First-principles data

- HgIBr (mercuric bromoiodide) (P42mc): r2SCAN+D3 net magnetization 0.00 μB/atom
- HfB2 (hafnium diboride) (P6/mmm), in the TiB2 lattice: r2SCAN (remark: doubtful) Drude ħω_p (c-axis component) 4.754 eV
- Pd3P2Se6S2 (P-3m1): r2SCAN, of the electrons alone, at long wavelengths birefringence δ 0.012, real part of the refractive index 2.706
- ThSi2 (P6/mmm): PBEsol, fully quasi-harmonic full-QHA αV/3 at 300 K (PBEsol) 11.3 ppm/K
- IrCeLi (Pnma): r2SCAN net magnetization 0.15 μB/atom
- TlNaSb2S4 (C2): r2SCAN+rVV10 ΔEf -0.57 eV/atom
- ZrHf3SiCN2 (Pm), 1/1 superlattice: PBE DOS near EF (about ±0.4 eV) 0.303 states/eV per atom
- Cu2CaTe2 (P-3m1): HSE06 calculated minimum direct energy gap 2.24 eV
- Al5Ag5BaK (Amm2): r2SCAN net magnetization 0.00 μB/atom
- Mn2BaO3 (Immm): r2SCAN+rVV10 cell volume per atom 13.8 A^3/atom [experiment: volume = 14.23 Å³/atom (diffraction)]
- LaCuAsH (P3m1): r2SCAN calculated electronic band gap 0.33 eV
- SiS2 (P21/c), sheet, 1 layer: PBE+D3 energy of cleavage 0.29 J/m2
- NbSe2 (P63/mmc), sheet, 1 layer: LDA energy of cleavage 0.36 J/m2
- ordered PdI2.5Br0.5 (Fdd2): HSE06 calculated electronic band gap 0.38 eV
- HgNaSb (P63mc): PET-OMAD, Reuss's bound at 300 K, on a structure that the potential relaxed and DFT didn't Reuss bulk modulus at 300 K from a machine-learning interatomic potential 36.8 GPa
- TcLaO2N (Pmc21): r2SCAN mass density 7.48 g cm⁻³, cohesive energy per atom 6.23 eV/atom, total density of states (TDOS) at EF 0.293 per eV per atom
- GaZnLuO4 (P2/m): r2SCAN hole effective mass in the heaviest direction 9.05 m0, splitting between the top two valence bands at the VBM 0.45 eV, minimum CB to CB+1 separation ΔE_min around the CBM 2.40 eV, minimum splitting between the top two valence bands near the VBM 0.11 eV, energy separation between the CBM and the opposite-spin conduction band edge 0.00 eV, abs(Ev↑ − Ev↓) 0.00 eV
- LiB(OH)4 (lithium tetrahydroxyborate) (P21): r2SCAN+rVV10 calculated electronic band gap 6.01 eV
- perovskite calcium hafnium oxide, gap: HSE06, wavelength: 589, thickness: 500: r2SCAN+rVV10 with independent particles and HSE06's gap, at long wavelengths n(0) (IPA) 1.96, Δn(ω→0) in the IPA 0.016
- CaUO4 (calcium monouranate) (Cmmm), non-spin-polarized: r2SCAN shear modulus G 48 GPa, tensile modulus 126 GPa
- RhCuTeSe3 (Pm): r2SCAN mass density 7.09 g cm⁻³, signed distance to the hull of all other phases (positive above) 36 meV atom⁻¹, cohesive energy per atom 3.49 eV/atom, total density of states (TDOS) at EF 0.27 per eV per atom
- Li4Pd7Ge6 (Im-3m): r2SCAN cell volume per atom 15.6 A^3/atom
- InY2N3 (P-3m1): PBE minimum optical phonon frequency ω_min at the Γ point (imaginary modes negative) 90.50 cm⁻¹
- Sb5O7I (P-62c): r2SCAN+rVV10 cell volume per atom 19.3 A^3/atom [experiment: Sb5O7I (P21/c): volume = 19.20 Å³/atom (diffraction)]
- dimerized surface with H–Si–S–Si(O)–H bonding: PBE destabilisation due to strain and steric congestion 0.97 eV per dimer
- beta-quartz silicon(IV) oxide, +1.2% uniaxial deformation along [1-100]: HSE06@PBE calculated minimum direct energy gap 7.581 eV [experiment: unstrained SiO2 (P42/mnm): optical gap = 8.75 eV (single crystal, 290 K, optical absorption threshold)]
- Ba4Sb2O (I4mm): HSE06 calculated electronic band gap 1.20 eV
- Ba3Tc2O7 (I4/mmm), transition: Néel: r2SCAN fit to orders, mean field mean-field T_N from exchange constants fitted to magnetic orderings 1312 K
- Bi2Te (P4/nmm): r2SCAN+D4 mass density 8.50 g cm⁻³, signed distance to the hull of all other phases (positive above) 71 meV atom⁻¹, total density of states (TDOS) at EF 0.18 per eV per atom
- BiAgSeS (Cmc21): r2SCAN+D4 cell volume per atom 25.9 A^3/atom
- IrTiP (F-43m): PBE ΔEf -0.92 eV/atom
- ε-iron monosilicide (P213), P = 4.5 GPa: PBEsol cell volume per atom 10.5 A^3/atom